DFT results

Mg2Cr3TiS8 (R-3m, rhombohedral) / r2SCAN and HSE06 / high-frequency dielectric constant: 6.63 / phonon contribution to the static permittivity: 4.06 / refractive index: 2.57 / optical birefringence: 0.009 / sub-gap reflectivity R: 0.194 / αe: 41.8 Å³ per formula unit
β-Si3N4 (P63/m), B on Si's site next to interstitial O / r2SCAN (remark: the host may rearrange around B_Si–O_i(-3); B_Si–O_i can rearrange into a lower defect) / metastable (-3/-2) charge transition level above the VBM: 1.70 eV
beta-Al2TiO5 (Cmcm), interstitial H, in the growth that favours it most / r2SCAN with HSE06 band edges / energy of formation for net charge +1 with the electron chemical potential at the VBM: -2.03 eV / energy of formation for net charge 0 with the electron chemical potential at the VBM: 1.82 eV / energy of formation for net charge -1 with the electron chemical potential at the VBM: 5.93 eV
C10H8N2O2 (C2/c, monoclinic) / r2SCAN+rVV10 / formation energy relative to the convex hull: 383 meV per atom / cohesive energy: 5.06 eV per atom / crystallographic density Dx: 1.62 g/cc
AgCuSn (I4/mmm) / PBEsol / electronic DOS in a window of about ±0.2 eV centered on the Fermi energy: 0.322 states/eV per atom / arithmetic mean of the Voigt and Reuss shear moduli: 19.59 GPa / Hill Young's modulus EH: 54.75 GPa / C11: 121.8 GPa / C12: 53.68 GPa / C13: 77.70 GPa
3R-TaS2 (R3m, rhombohedral), (0001) plane strained biaxially by +2%, remaining dimensions unchanged / rVV10 (remark: without LO-TO splitting) / top zone-centre optical mode: 378 cm⁻¹; vs measured: unstrained TaS2 (2H, P63/mmc): highest zone-centre phonon 404 cm⁻¹ (single crystal, 300 K, Raman spectroscopy)
CsRbSiTeSe2 (C2/m, monoclinic) / HSE06 / computed energy band gap: 2.50 eV
Al4Si (I4/m, tetragonal) / r2SCAN / mean atomic volume: 15.4 Å³/atom
KZn2(BO3)Cl2 (R32, rhombohedral), electrons / HSE06 with spin–orbit coupling / thermopower at 300 K for a doping level of 1e+18 cm⁻³: -402 μV K⁻¹ / thermopower at 300 K for a doping level of 1e+19 cm⁻³: -212 μV K⁻¹ / thermopower at 300 K for a doping level of 1e+20 cm⁻³: -68 μV K⁻¹
columbite CdTa2O6 / Boltzmann equation in the hybrid HSE06 / relative weight of the Wigner coherence term in κ_lat at 300 K (BTE with the HSE06 hybrid functional): 15.73 % / ratio of maximum to minimum directional lattice thermal conductivity at 300 K from the Boltzmann transport equation with HSE06: 1.47 / lowest principal lattice thermal conductivity κ_lat at T = 300 K with the HSE06 hybrid functional: 3.07 W/mK / mean frequency-normalised phonon linewidth at 300 K from HSE06 Boltzmann transport: 2.62 % / HSE06-BTE ⟨κl⟩ at 300 K: 3.77 W/mK
PbMg2H6 (P4/mmm, tetragonal) / HSE06 / me*: 0.39 m₀
RbAsF6 (R-3, rhombohedral), holes / HSE06 with spin–orbit coupling (remark: The holes are so heavy that they may hop rather than move in bands, which the calculation assumes) / thermopower at 600 K for a doping level of 1e+18 cm⁻³: 920 μV K⁻¹ / thermopower at 600 K for a doping level of 1e+19 cm⁻³: 722 μV K⁻¹ / thermopower at 600 K for a doping level of 1e+20 cm⁻³: 524 μV K⁻¹ / thermopower at 600 K for a doping level of 1e+21 cm⁻³: 326 μV K⁻¹